Simulation summary

- ScHfZr2N (P4/mmm): hybrid DFT (HSE06) computed band-gap energy 0.00 eV
- La2AsH3 (C2/m): hybrid DFT (HSE06) computed band-gap energy 1.44 eV
- Cs2Li2TiO4 (P-1): GW (G₀W₀@r2SCAN) computed band-gap energy 6.51 eV
- ordered HgSe0.75S0.25 (Amm2): DFT (LDA) computed band-gap energy 0.00 eV
- BaAg6As2 (P4/mmm): hybrid DFT (HSE06) computed band-gap energy 0.00 eV
- 3R-NbS2, +1% biaxial strain parallel to (0001): HSEsol computed band-gap energy 0.00 eV; vs expt.: unstrained NbS2 (P63/mmc): band gap 0 eV (a metal, no gap)
- Ce3(BO3)2Cl3 (P6_3/m): hybrid DFT (HSE06) computed band-gap energy 4.54 eV
- YAl (Pm-3m): DFT (LDA) computed band-gap energy 0.00 eV
- CrSO4·5H2O (P-1): hybrid DFT (HSE06) computed band-gap energy 4.13 eV
- CaCu3Ga2Sb2O12 (Pn-3): hybrid DFT (HSE06) computed band-gap energy 3.58 eV
- Li2GeSe3 (Cc): SCAN+rVV10 computed band-gap energy 2.00 eV
- RbRu(HF2)F4 (P1): DFT (r2SCAN) computed band-gap energy 0.87 eV
- Er3Pt (Pnma): DFT (r2SCAN) (remark: 4f levels left out) computed band-gap energy 0.00 eV
- ordered Cd0.125Zn0.875 (Fm-3m): BLYP computed band-gap energy 0.00 eV
- C3H7NO (P-1): hybrid DFT (HSE06) computed band-gap energy 5.72 eV
- Li4NiSn4O12 (Pc): hybrid DFT (HSE06) computed band-gap energy 2.76 eV